r²SCAN predicts that ScNiPdPt in Pmmm has a K0 of 177 GPa.
HSE06 predicts that S_As at the Au(001)/GaAs(001) interface (sheet concentration of 1.56×10¹⁴ atoms/cm²) (remark: a lone dopant may differ; an idealized interface; the same calculation in r2SCAN failed its lab check on Si and Ge) has an energy at the As site in bulk GaAs relative to the main interface site of 0.97 eV, an energy to move the impurity from the main interface site to the As site in the fourth atomic layer of GaAs of 0.29 eV and an E_rel (As site, GaAs atomic layer 2, main interface site = 0) of 0.00 eV.
HSE06 gives a Pb-on-Bi substitution (PbBi) in monoclinic Bi3In5S12 in C2/m, #12 (Wyck. 4i, x/a = 0.45, y/b = 0, z/c = 0.29) a charge-state transition level (+1/−1) referenced to the VBM of 0.21 eV and a charge-state transition level (+1/−1) under the CBM of 1.87 eV.
r2SCAN+SOC predicts that trigonal HfN4VZr2 in P3m1, #156 has a formation energy from the elements of -1.59 eV per atom.
LDA predicts that tetragonal MnNb2Pd9 in P4/mmm, #123 has a net magnetic moment μ of 0.42 Bohr magnetons per atom.
r²SCAN gives monoclinic GaP2Se3Y6 in C2/m, #12 a DOS(EF) of 0.27 per eV per atom.
PET-OMat-S (machine-learned potential) gives orthorhombic FePt in Pmma, #51 a mean atomic volume of 12.9 Å^3/atom. As measured, FePt (P4/mmm) has a volume of 13.70 Å³/atom (diffraction).
r²SCAN predicts that orthorhombic In6SnSr in Cmmm, #65 has an optical absorption per unit volume of a small spherical particle in water between 400 and 700 nm of 7.8 μm²/μm³ and an optical absorption per unit volume of a small spherical particle in water between 700 and 1350 nm of 1.6 μm²/μm³.
HSE06 gives tetragonal NaCmTiO4 in P4/nmm, #129 a calculated band gap Eg of 3.55 eV.
G0W0@r2SCAN gives orthorhombic In2O4Sr in Pnma, #62 a min. Eg^dir (G0W0, r2SCAN start) of 3.92 eV and a difference between the direct and fundamental band gaps (G0W0 from r2SCAN) of 0.05 eV. As measured, In2O4Sr (Pnma) has a band gap of 3.6 eV (tunnel structure).
HSE06 with spin–orbit coupling gives holes in BaLaAlO4 in P212121 a Seebeck coefficient α for a doping density of 1e+18/cm³ at 600 K of 802 μV/K, a Seebeck coefficient α for a doping density of 1e+19/cm³ at 600 K of 604 μV/K, a Seebeck coefficient α for a doping density of 1e+20/cm³ at 600 K of 406 μV/K and a Seebeck coefficient α for a doping density of 1e+21/cm³ at 600 K of 208 μV/K.
HSE06 gives rock salt MgTe (biaxial ε∥ = +4.5%, (111) plane) a calculated band gap Eg of 0.56 eV. Measurements on unstrained MgTe (F-43m) find a band gap of 3.6 eV.
r²SCAN predicts that monoclinic MgNbO6Sr2 in C2/m, #12 (biaxial ε∥ = -3%, (001) plane) has a mean atomic volume of 12.3 Å^3/atom.
r2SCAN with HSE06 band edges predicts that a Ti-on-Si substitution (TiSi) in hafnon (HfO4Si) (at the chemical potential limit most favorable to the defect) (remark: further charges may be stable) has a defect formation energy E^f for a mid-gap Fermi level of 1.00 eV.
LDA predicts that rhombohedral In2O6PbSn in R-3, #148 (at 1.5 GPa) has a conduction-band effective mass of 0.28 m0.
r²SCAN gives tetragonal As4Be2GeSi in I-4, #82 a static dielectric constant κ of 11.4.
r²SCAN predicts that rhombohedral Au2Sr3 in R-3, #148 has a K0 of 30 GPa.
r2SCAN with the coupling to phonons gives rhombohedral LiMo4N5 in R3m, #160 a Sommerfeld constant γ from r2SCAN of 22.65 mJ/(mol K²).
r²SCAN predicts that Mg4ZnSe5 in R3m has a formation energy from the elements of -1.33 eV per atom.
r2SCAN with HSE06 band edges predicts that Mg on In's site in AgInW2O8 in P2/c (remark: further charges may be stable) has an emission linewidth at 300 K for electron capture by the 0 charge state of 0.50 eV.
r²SCAN gives orthorhombic Al3Sr2Zn in Pmm2, #25 a worst-axis ρ0λ of 33.6 ×10⁻¹⁶ Ω m².
r²SCAN predicts that hexagonal AuF2Rb in P63/mmc, #194 has an E_above_hull of 105 meV/atom, a cohesive energy per atom of 3.31 eV per atom, a mass per unit volume of 5.15 g cm⁻³ and a formation enthalpy with spin-orbit coupling of -1.817 eV per atom.
r²SCAN gives PmMg in Pm-3m a G of 23 GPa and a Young's modulus of elasticity of 58 GPa.
r2SCAN+rVV10 gives monoclinic Ba2K3PaS6 in C2/m, #12 a C11 of 71.3 GPa, a C12 of 25.1 GPa, a C13 of 19.7 GPa, a C22 of 69.1 GPa, a C23 of 17.5 GPa and a C33 of 45.3 GPa.
r²SCAN gives a-Si-C (24 at.% C, balance Si, ρ = 2.525 g/cm³) (remark: a learned potential made the glass) a static dielectric constant ε0 of 17.963.
r2SCAN+U predicts that triclinic AsBiNiO5 in P-1, #2 has a mean atomic volume of 13.1 Å^3/atom. When AsBiNiO5 (P-1) is measured, the volume is 12.98 Å³/atom (diffraction).
r2SCAN+rVV10 gives orthorhombic H3NO3S in Pbca, #61 an E_above_hull of 23 meV/atom, a cohesive energy per atom of 3.89 eV per atom and a mass per unit volume of 2.22 g cm⁻³. Experimentally, it has a density of 2.126 g/cm³ (298 K).
r²SCAN gives tetragonal Ni4Sn2Sr in I4/mcm, #140 a worst-axis ρ0λ of 19.2 ×10⁻¹⁶ Ω m².
r²SCAN predicts that the trigonal BaLi2Te2 (01-11) surface in P-3m1, #164 has a surface energy of 0.25 J/m2.
HSE06@PBE predicts that tetragonal perovskite NaO3Ta has a calculated smallest direct gap of 4.548 eV. Measurements on NaO3Ta (perovskite, Pnma) find a band gap of 4.0 eV (approximate).
r²SCAN predicts that monoclinic CdS2Zn in Cm, #8 has an αe of 0.557, an electron polaron stabilization energy of 22 meV, an electron polaron mass of 0.19 m0, a Fröhlich α (holes) of 1.11, a binding energy of the hole polaron of 43 meV and an average LO phonon energy of 38 meV.
r²SCAN predicts that rhombohedral CoPd in R-3m, #166 has an imaginary dielectric function ε2 (interband only) at 3 eV of 11 and an imaginary dielectric function ε2 (interband only) at 5 eV of 5.1.